Simulation summary

formula; symmetry; case; functional; remark; result; expt.
BaAu2GeSeS3; No. 1; holes; HSE06 with spin–orbit coupling; -; "thermopower S with 1e+18 carriers/cm³ at 900 K 559 μV K⁻¹; thermopower S with 1e+19 carriers/cm³ at 900 K 362 μV K⁻¹; thermopower S with 1e+20 carriers/cm³ at 900 K 175 μV K⁻¹"; -
HgCdSeS; No. 160; mercury vacancy defect (Vac_Hg), in the growth limit that most favours this defect; r2SCAN+rVV10 with HSE06 band edges; further charges may be stable; formation energy with the Fermi level at midgap 1.41 eV; -
Fr2RbScI6; Fm-3m; -; r2SCAN+rVV10; -; "energy above the convex hull 50 meV per atom; crystallographic density Dx 4.56 g cm⁻³; formation energy E_f calculated with spin–orbit coupling (SOC) -1.584 eV per atom"; -
Ca4GeP4; No. 137; lanthanum at the calcium position (La_Ca); r2SCAN with HSE06 band edges; further charges may be stable; "(0/+) defect level above the top of the valence band 0.78 eV; (0/+) defect level below the bottom of the conduction band 0.03 eV"; -
iron tetranitride; No. 2; (001)-plane biaxial strain: -2%; r²SCAN; -; "cell length a 2.900 Å; unit cell dimension b 3.672 Å; lattice parameter c 3.799 Å; crystallographic density Dx 5.139 g cm⁻³; mean nearest-neighbour distance 1.437 Å; shortest N–neighbor distance in the first coordination shell 1.312 Å"; -
rock salt indium(II) telluride; -; -; LDA; -; volume 28.1 Å^3/atom; volume = 29.22 Å³/atom (diffraction)
C10H11NO3S; P-1; -; r2SCAN+rVV10; -; "energy above the convex hull 227 meV per atom; atomization energy per atom 4.82 eV per atom; crystallographic density Dx 1.55 g cm⁻³"; -
cubic Au(111)/rhombohedral KNO3(11-20) interface; -; -; r2SCAN+rVV10 with HSE06 band edges; this method failed a lab check: a barrier's change between two metals on one substrate; "n-type Schottky barrier height 2.13 eV; p-type Schottky barrier height 2.93 eV"; -